{"compound": "Ni6NAsBi2", "space_group": "Fm-3m", "method": "PBEsol+DMFT", "electronic heat capacity coefficient γ [mJ/(mol K²)]": 16.30}
{"compound": "La₃Ni₄Sb₄", "space_group": "Immm", "method": "r²SCAN", "energy above hull [meV/atom]": 48, "cohesive energy [eV/atom]": 4.54, "states at Fermi level [per eV per atom]": 0.43, "unenhanced Sommerfeld coefficient [mJ/(mol K²)]": 11.2, "density [g/cm³]": 7.68, "formation energy with spin-orbit coupling [eV/atom]": -0.846}
{"compound": "Co₂Ni₃Ir", "space_group": "C2/m", "method": "r²SCAN", "energy above hull [meV/atom]": 55, "cohesive energy [eV/atom]": 5.06, "states at Fermi level [per eV per atom]": 0.96, "unenhanced Sommerfeld coefficient [mJ/(mol K²)]": 13.50, "density [g/cm³]": 11.82, "formation energy with spin-orbit coupling [eV/atom]": 0.029}
{"compound": "Hf₃TaN", "space_group": "Pm-3m", "method": "r²SCAN", "lowest optical phonon at the zone centre (negative if imaginary) [cm⁻¹]": 120.0, "mean linear thermal expansion coefficient at 300 K [10⁻⁶/K]": 5.579, "mean Grüneisen parameter at 300 K": 1.401, "heat capacity at constant pressure at 300 K [J/(mol K)]": 113.65, "entropy at 298.15 K [J/(mol K)]": 167.70}
{"compound": "Ca₂Rh₃Zn", "space_group": "R-3m", "method": "r²SCAN", "energy above hull [meV/atom]": 0.0, "cohesive energy [eV/atom]": 4.16, "states at Fermi level [per eV per atom]": 0.55, "unenhanced Sommerfeld coefficient [mJ/(mol K²)]": 7.80, "density [g/cm³]": 7.13}
{"compound": "Ru₂Cu", "space_group": "I4/mmm", "system": "using the Ru₂Pt cell parameters", "method": "PBEsol+DMFT", "electronic heat capacity coefficient γ [mJ/(mol K²)]": 7.206}
{"compound": "RbZrS₂F", "space_group": "P2₁/m", "method": "r²SCAN+rVV10", "isochoric heat capacity (50 K) [J/(mol K)]": 36.5, "isochoric heat capacity (100 K) [J/(mol K)]": 71.5, "isochoric heat capacity (200 K) [J/(mol K)]": 103.0, "isochoric heat capacity (298 K) [J/(mol K)]": 113.5, "isochoric heat capacity (600 K) [J/(mol K)]": 121.5, "isochoric heat capacity (1000 K) [J/(mol K)]": 123.5}
{"compound": "TaCu", "space_group": "Pmmn", "method": "r²SCAN", "energy above hull [meV/atom]": 94, "cohesive energy [eV/atom]": 5.84, "states at Fermi level [per eV per atom]": 0.43, "unenhanced Sommerfeld coefficient [mJ/(mol K²)]": 2.04, "density [g/cm³]": 13.53, "formation energy with spin-orbit coupling [eV/atom]": 0.086}
{"compound": "Ba₃V₂S₇", "space_group": "P6₃", "method": "r²SCAN+rVV10", "isochoric heat capacity (50 K) [J/(mol K)]": 89, "isochoric heat capacity (100 K) [J/(mol K)]": 176, "isochoric heat capacity (200 K) [J/(mol K)]": 250, "isochoric heat capacity (298 K) [J/(mol K)]": 274, "isochoric heat capacity (600 K) [J/(mol K)]": 292, "isochoric heat capacity (1000 K) [J/(mol K)]": 296}
{"compound": "CaLa₂PdPt₂Sn₃", "space_group": "Amm2", "method": "r²SCAN", "energy above hull [meV/atom]": 7, "cohesive energy [eV/atom]": 4.96, "states at Fermi level [per eV per atom]": 0.35, "unenhanced Sommerfeld coefficient [mJ/(mol K²)]": 7.47, "density [g/cm³]": 9.26, "formation energy with spin-orbit coupling [eV/atom]": -1.032}
{"compound": "Ca2InN", "space_group": "Cmcm", "experimental value": "Sommerfeld coefficient 4.24 mJ/(mol K²) (below 1.2 K, from the heat capacity, on a polycrystal)", "method": "PBEsol with the coupling to phonons", "Sommerfeld coefficient γ [mJ/(mol K²)]": 4.98}
{"compound": "CaAu₂Al₄Si", "space_group": "P4/nmm", "method": "r²SCAN", "energy above hull [meV/atom]": 0.0, "cohesive energy [eV/atom]": 4.06, "states at Fermi level [per eV per atom]": 0.23, "unenhanced Sommerfeld coefficient [mJ/(mol K²)]": 4.24, "density [g/cm³]": 6.29, "formation energy with spin-orbit coupling [eV/atom]": -0.600}
{"compound": "In₂IrO₆", "space_group": "Pnnm", "method": "r²SCAN", "isochoric heat capacity (50 K) [J/(mol K)]": 30.6, "isochoric heat capacity (100 K) [J/(mol K)]": 74.7, "isochoric heat capacity (200 K) [J/(mol K)]": 136.8, "isochoric heat capacity (298 K) [J/(mol K)]": 171.9, "isochoric heat capacity (600 K) [J/(mol K)]": 207.9, "isochoric heat capacity (1000 K) [J/(mol K)]": 217.8}
{"compound": "HfZrMoZn", "space_group": "P4mm", "method": "PBEsol+DMFT", "electronic heat capacity coefficient γ [mJ/(mol K²)]": 9.064}
{"compound": "Co₄Zn", "space_group": "I4/m", "method": "PBEsol+DMFT", "electronic heat capacity coefficient γ [mJ/(mol K²)]": 70.60}
{"compound": "Ti₂Rh₃Ir₃", "space_group": "Pmmm", "method": "r²SCAN", "energy above hull [meV/atom]": 1, "cohesive energy [eV/atom]": 6.61, "states at Fermi level [per eV per atom]": 0.71, "unenhanced Sommerfeld coefficient [mJ/(mol K²)]": 13.44, "density [g/cm³]": 14.43, "formation energy with spin-orbit coupling [eV/atom]": -0.730}
{"compound": "CaMg₄Pd", "space_group": "Pmma", "method": "r²SCAN", "energy above hull [meV/atom]": 11, "cohesive energy [eV/atom]": 2.50, "states at Fermi level [per eV per atom]": 0.48, "unenhanced Sommerfeld coefficient [mJ/(mol K²)]": 6.78, "density [g/cm³]": 2.87}
{"compound": "Mg₂SiSe₄", "space_group": "I-42m", "method": "r²SCAN+rVV10", "vibrational entropy (50 K) [J/(mol K)]": 33.6, "vibrational entropy (100 K) [J/(mol K)]": 85.4, "vibrational entropy (200 K) [J/(mol K)]": 169.4, "vibrational entropy (298 K) [J/(mol K)]": 229.6, "vibrational entropy (600 K) [J/(mol K)]": 344.4, "vibrational entropy (1000 K) [J/(mol K)]": 432.6}
{"compound": "Sc₂YAlO₆", "space_group": "R-3", "method": "PET-OMAD-S (machine-learned potential)", "lowest optical phonon at the zone centre (negative if imaginary) [cm⁻¹]": 144.1, "mean linear thermal expansion coefficient at 300 K [10⁻⁶/K]": 5.408, "mean Grüneisen parameter at 300 K": 0.884, "heat capacity at constant pressure at 300 K [J/(mol K)]": 190.5, "entropy at 298.15 K [J/(mol K)]": 164.0}
{"compound": "NiGaSn", "space_group": "R-3m", "method": "r²SCAN, quasi-harmonic to first order, at constant pressure, with the electrons' part, if any", "heat capacity at constant pressure at 300 K by r2SCAN [J/(mol K)]": 74.1}
{"compound": "Ni₃In", "space_group": "Pm-3m", "system": "applied [110]–[001] shear of +1.8%", "experimental value": "Ni3In (P63/mmc): Sommerfeld coefficient 51.6 mJ/(mol K²) (with the phonons' share taken from Ni₃Sn, at a low temperature, from the heat capacity, on a sintered polycrystal)", "method": "PBEsol+DMFT", "electronic heat capacity coefficient γ [mJ/(mol K²)]": 26.788}
{"compound": "La₂PTe", "space_group": "R-3m", "method": "r²SCAN+rVV10", "energy above hull [meV/atom]": 0.0, "cohesive energy [eV/atom]": 5.54, "states at Fermi level [per eV per atom]": 0.44, "unenhanced Sommerfeld coefficient [mJ/(mol K²)]": 4.16, "density [g/cm³]": 5.94, "formation energy with spin-orbit coupling [eV/atom]": -1.912}
{"compound": "MgHfPdIn", "space_group": "F-43m", "method": "PBEsol+DMFT", "electronic heat capacity coefficient γ [mJ/(mol K²)]": 3.628}
{"compound": "ScV(PO₄)₂", "space_group": "C2/m", "method": "r²SCAN+U", "vibrational entropy (50 K) [J/(mol K)]": 6, "vibrational entropy (100 K) [J/(mol K)]": 32, "vibrational entropy (200 K) [J/(mol K)]": 103, "vibrational entropy (298 K) [J/(mol K)]": 170, "vibrational entropy (600 K) [J/(mol K)]": 330, "vibrational entropy (1000 K) [J/(mol K)]": 469}